Computed values

Ce₂CdO₂Se₂ (space group No. 137)
functional: DFT-r2SCAN
number of electrons in occupied 2p states per O atom: 4.7
centroid of the occupied O 2p PDOS (E_VBM = 0): -5.05 eV
number of electrons in occupied 4p states per Se atom: 4.9
centroid of the occupied Se 4p PDOS (E_VBM = 0): -3.70 eV

BaAl₂ZrO₆ (space group No. 164)
functional: MACE-MPA-0 (machine-learned potential)
remark: without LO-TO splitting
highest optical phonon frequency at Γ: 914 1/cm

Zn5S2Se3 (space group Imm2), +2.4% uniaxial strain along [010]
functional: DFT-PBEsol
strain energy Es: 3.106 meV per atom
applied uniaxial stress (σ > 0 for tension): 1.961 GPa

LiGaSiO₄ (space group No. 146)
functional: DFT-r2SCAN
V/N: 11.6 Å³ per atom
experimental value: volume 11.64 Å³/atom (diffraction)

WB₂/AlGaN₂(0001̄) Schottky contact
functional: r2SCAN with HSE06 band edges
remark: this method failed its lab check
φBn: 0.74 eV
φBp: 3.45 eV

Si₃O₄ (space group No. 5), neutral silicon vacancy
functional: DFT-r2SCAN
M_tot(with vacancy) − M_tot(pristine): 0.00 μB

zinc orthotellurate (Zn₃TeO₆) (space group No. 14)
functional: DFT-r2SCAN
me* (DOS): 0.26 m_0
effective density of states in the conduction band at 300 K: 3.2e+18 cm⁻³
ΔE to next CB: 2.36 eV
hole effective mass: 4.1 m_0
hole density-of-states effective mass: 3.9 m_0
effective DOS Nv (T = 300 K): 1.9e+20 cm⁻³

Nb₂MoB₆ (space group No. 191)
functional: DFT-r2SCAN
net magnetization: 0.00 μ_B/atom

sinoite (disilicon dinitride oxide), arsenic dopant on a silicon site
functional: DD-RSH-CAM
ε(+/-) − Ev: 4.96 eV
Ec − ε(+/-): 3.18 eV
ε(-/3-) − Ev: 6.84 eV
Ec − ε(-/3-): 1.29 eV

NiS (space group Fm-3m)
functional: DFT-PBEsol
longitudinal sound velocity vl (polycrystalline): 6.208 km s⁻¹
vt (polycrystal): 3.017 km s⁻¹
Debye temperature ΘD from the average sound velocity: 433.7 K
experimental value: NiS (P63/mmc): Debye temperature 373 K (calorimetric, low-temperature heat capacity)

Ba2Pd6PtGe (space group C2/m)
functional: DFT-r2SCAN
5d-projected local density of states at the Fermi level per eV per barium atom: 0.14
4d-projected local density of states at the Fermi level per eV per palladium atom: 0.20
5d-projected local density of states at the Fermi level per eV per platinum atom: 0.35
4s-projected local density of states at the Fermi level per eV per germanium atom: 0.036
4p-projected local density of states at the Fermi level per eV per germanium atom: 0.32

Pt(001)/Ga₂O₃(100) (β-gallia type)
functional: r2SCAN+rVV10
remark: this method failed a lab check: a work of adhesion's change between two substrates
reversible work per unit area to separate the interface into two free surfaces: 0.96 J m⁻²
interfacial work of adhesion (bounded above by 2γ of the metal): 0.96 J m⁻²
Young's contact angle: 128 deg

Rb₂LiPbBr₅ (space group No. 36)
functional: r2SCAN+rVV10
energy spacing of the two uppermost valence bands: 0.00 eV

BaCuZn₄ (space group No. 12)
functional: DFT-r2SCAN
absorption cross section per particle volume (C_abs/V) for a small sphere immersed in water, 400 to 700 nm: 16 μm²/μm³
absorption cross section per particle volume (C_abs/V) for a small sphere immersed in water, 700 to 1350 nm: 4.1 μm²/μm³

BaAg3Ga2 (space group C2/m)
functional: DFT-r2SCAN
number of electrons in occupied 5p states per Ba atom: 6.0
mean energy of the filled barium 5p states measured from the Fermi level: -13.71 eV
number of electrons in occupied 4d states per Ag atom: 9.8
mean energy of the filled silver 4d states measured from the Fermi level: -4.96 eV
number of electrons in occupied 4s states per Ga atom: 1.5
mean energy of the filled gallium 4s states measured from the Fermi level: -6.21 eV

Sr₅In₅Sn (space group No. 187)
functional: DFT-r2SCAN
shear modulus: 16.3 GPa
Young's modulus of elasticity: 42.1 GPa
Poisson's ratio: 0.30
D_calc: 5.21 g/cm^3
bulk modulus of elasticity: 34.3 GPa
Ranganathan–Ostoja-Starzewski anisotropy index: 0.03